First-principles data

Calculations on MgKHBr2 in P4/mmm with HSE06 hybrid DFT yield a calculated smallest direct gap of 4.10 eV and a calculated Eg^SOC of 3.86 eV.
With HSE06 hybrid DFT, we obtain for OsOF3 in P212121 a calculated smallest direct gap of 2.15 eV.
With r²SCAN+rVV10, we obtain for Cs3H2Br in P-3m1 a calculated smallest direct gap of 3.04 eV.
As measured, NbCuO3 (C2/m) has a smallest direct gap of 2.09 eV (powder, diffuse reflectance) and a band gap of 2.0 eV (approximate value). Calculations on NbCuO3 in R-3 with HSE06 hybrid DFT yield a calculated smallest direct gap of 2.41 eV and a calculated Eg^SOC of 2.39 eV.
Calculations on ScAgCsCl5 in C2/c with HSE06 hybrid DFT yield a calculated smallest direct gap of 4.15 eV and a calculated Eg^SOC of 4.13 eV.
Calculations on HgMg3Sb8 in C222 with HSE06 hybrid DFT yield a calculated smallest direct gap of 0.93 eV.
Calculations on ZnYPO in R-3m with HSE06 hybrid DFT yield a calculated smallest direct gap of 2.10 eV and a calculated Eg^SOC of 2.03 eV.
As measured, V4GaS8 (F-43m) has a band gap of 0.26 eV (cubic lacunar spinel, single crystal, 300 K, infrared reflectivity). With PBE+U, we obtain for V4GaS8 in F-43m a calculated smallest direct gap of 0.61 eV.